Rb4Np3PuO12 [C2/m]; r2SCAN+U; volume 16.2 Å³/atom
rhombohedral Nb-Ag compound NbAg4 [R-3m]; GGA-PBEsol; volume 16.8 Å³/atom
triclinic Ba2Cu2CrF12 (barium copper chromium fluoride) [P-1]; r2SCAN+U; volume 13.3 Å³/atom
orthorhombic B2Te2O9 [Pnnn]; HSE; volume 14.2 Å³/atom
cubic Hf2Co6C (hafnium cobalt carbide) [Fm-3m], spins alternating (111) planes; GGA-PBEsol; volume 11.2 Å³/atom
orthorhombic Cs2CaTe2 (cesium calcium telluride) [Ibam]; r2SCAN+D3(BJ)-ATM; volume 49.6 Å³/atom
Ag2Cr3SbS8 [R-3m]; r²SCAN; volume 19.6 Å³/atom
rhombohedral BiAlSe3 (bismuth aluminum selenide) [R3m]; r2SCAN+D3(BJ); volume 24.8 Å³/atom
trigonal MoCo3Si5 (molybdenum cobalt silicide) [P3m1]; mBEEF; volume 12.9 Å³/atom
tetragonal europium disilicide (EuSi2) [I4/mmm]; HSE; volume 26.0 Å³/atom; vs measured: EuSi2 (P6/mmm): volume 21.24 Å³/atom (diffraction)
rhombohedral La-Pt-Al compound LaPt4Al3 [R-3m], +2.25% biaxial strain in the (11-20) plane; HSE; volume 18.1 Å³/atom
trigonal Ra2H3Cl [P-3m1]; r²SCAN; volume 22.8 Å³/atom
stannite ZnAg2SiSe4, -1% biaxial strain in the (001) plane; HSE; volume 24.2 Å³/atom
YHf2Rh3 [P4/mmm]; BEEF-vdW; volume 18.6 Å³/atom
trigonal ZrCrAs2 (zirconium chromium arsenide) [P-3m1]; r²SCAN; volume 18.8 Å³/atom
tetragonal Pt-Rh-Mg-In compound Pt3Rh3Mg4In2 [P4/mmm], 1 + 1 superlattice; r2SCAN+D3(BJ)-ATM; volume 15.6 Å³/atom